{"compound": "MoN", "space_group": "No. 187", "method": "r2SCAN", "volume per atom [Å3/atom]": 10.0, "expt.": "MoN (P63mc): volume = 10.01 Å³/atom (diffraction)"}
{"compound": "Pd3Pb3Bi4", "space_group": "No. 148", "method": "r2SCAN+rVV10", "ΔEf [eV/atom]": -0.15}
{"compound": "amorphous Zr63Ti37", "method": "r2SCAN", "remark": "a learned potential made the glass; some cells are partly ordered; this method failed its lab check", "total thermal conductivity at 100 K [W/m-K]": 2.04, "total thermal conductivity at 150 K [W/m-K]": 2.87, "total thermal conductivity at 200 K [W/m-K]": 3.68, "total thermal conductivity at 250 K [W/m-K]": 4.49, "total thermal conductivity at 400 K [W/m-K]": 6.94, "total thermal conductivity at 500 K [W/m-K]": 8.62}
{"compound": "Sr4AuZn3", "space_group": "P4/mmm", "method": "r2SCAN, harmonic", "maximum phonon frequency (r2SCAN) [1/cm]": 128, "min. cell-doubling phonon freq. (r2SCAN, imaginary as negative) [1/cm]": 20, "upper bound over lower bound of the lowest forbidden phonon frequency range (DFT-r2SCAN, 1 if there is none)": 1, "square root of the one-axis MSD of zinc atoms at 0 K calculated with the r²SCAN functional [Å]": 0.059, "mean vibration frequency of zinc atoms with the r²SCAN meta-GGA [1/cm]": 81, "zinc mean force constant ⟨F⟩ calculated with r2SCAN [N/m]": 27}